Computed values

DFT (r2SCAN) gives Ba11Ir4O24 [I41/a] an elastic shear modulus of 33 GPa and a Young's modulus of elasticity of 89 GPa.

Experiment gives AuSn4 (phase not stated) a Young's modulus of 71 GPa (resonance). r2SCAN+rVV10 predicts that η-AuSn<sub>4</sub> [Ccce] has an elastic shear modulus of 17 GPa and a Young's modulus of elasticity of 46 GPa.

DFT (r2SCAN) predicts that Zr3Mn2Al [P4/mmm] has an elastic shear modulus of 53.7 GPa, a Young's modulus of elasticity of 135 GPa, a Poisson coefficient of 0.26, a density of 5.97 g/cm3, a bulk modulus B of 92.0 GPa and an elastic anisotropy index Aᵁ of 0.60.

DFT (r2SCAN) predicts that Cu24Ti3Mo4TcSe32 [I-42m] has an elastic shear modulus of 20 GPa and a Young's modulus of elasticity of 51 GPa.

DFT (r2SCAN) gives Sc2CoAl4Ge2 [I4/mmm] an elastic shear modulus of 70.1 GPa, a Young's modulus of elasticity of 172 GPa, a Poisson coefficient of 0.23, a density of 4.41 g/cm3, a bulk modulus B of 105 GPa and an elastic anisotropy index Aᵁ of 0.15.

DFT (r2SCAN) gives Sc<sub>2</sub>MgIr<sub>3</sub> [Cmmm] an elastic shear modulus of 83.2 GPa, a Young's modulus of elasticity of 215 GPa, a Poisson coefficient of 0.29, a density of 12 g/cm3, a bulk modulus B of 172 GPa and an elastic anisotropy index Aᵁ of 0.07.

DFT (r2SCAN) predicts that CaAl<sub>2</sub>Si<sub>6</sub>O<sub>16</sub> [P1] has an elastic shear modulus of 29 GPa and a Young's modulus of elasticity of 61 GPa.

DFT (r2SCAN) gives SrCa [P4/mmm] an elastic shear modulus of 6.6 GPa, a Young's modulus of elasticity of 17.1 GPa, a Poisson coefficient of 0.30, a density of 2.14 g/cm3, a bulk modulus B of 14.4 GPa and an elastic anisotropy index Aᵁ of 2.8.

DFT (r2SCAN) predicts that MgMnScS<sub>4</sub> [C2/c] has an elastic shear modulus of 26.2 GPa, a Young's modulus of elasticity of 70.1 GPa, a Poisson coefficient of 0.34, a density of 2.90 g/cm3, a bulk modulus B of 71.9 GPa and an elastic anisotropy index Aᵁ of 1.0.

r2SCAN+rVV10 predicts that PtTh<sub>2</sub>H<sub>3</sub>O<sub>2</sub> [Immm] has an elastic shear modulus of 48 GPa and a Young's modulus of elasticity of 129 GPa.

DFT (r2SCAN) gives LiBaN [Pnma] an elastic shear modulus of 11 GPa and a Young's modulus of elasticity of 31 GPa.

DFT (r2SCAN) predicts that CaY<sub>3</sub>Pt<sub>4</sub> [Pm] has an elastic shear modulus of 35.2 GPa, a Young's modulus of elasticity of 94.4 GPa, a Poisson coefficient of 0.34, a density of 10.1 g/cm3, a bulk modulus B of 97.4 GPa and an elastic anisotropy index Aᵁ of 0.55.

DFT (r2SCAN) gives Sc<sub>4</sub>Pt<sub>3</sub>Ag [R-3m] an elastic shear modulus of 36 GPa and a Young's modulus of elasticity of 100 GPa.

DFT (r2SCAN) predicts that MgRu<sub>6</sub>As<sub>4</sub> [P-6m2] has an elastic shear modulus of 82.4 GPa, a Young's modulus of elasticity of 219 GPa, a Poisson coefficient of 0.33, a density of 9.36 g/cm3, a bulk modulus B of 211 GPa and an elastic anisotropy index Aᵁ of 0.18.

DFT (r2SCAN) gives LaErO3 [Pnma] an elastic shear modulus of 71.5 GPa, a Young's modulus of elasticity of 186 GPa, a Poisson coefficient of 0.30, a density of 7.89 g/cm3, a bulk modulus B of 152 GPa and an elastic anisotropy index Aᵁ of 0.05.

Experiment gives LaNiO3 (R-3c) a bulk modulus of 188 GPa (powder, room-temperature measurement). Experiment gives LaNiO3 (perovskite, R-3c) a density of 7.212 g/cm³ (from unit-cell volume). r2SCAN+U predicts that LaNiO3 [Pm-3m] has an elastic shear modulus of 112 GPa, a Young's modulus of elasticity of 282 GPa, a Poisson coefficient of 0.26, a density of 7.26 g/cm3, a bulk modulus B of 192 GPa and an elastic anisotropy index Aᵁ of 0.10.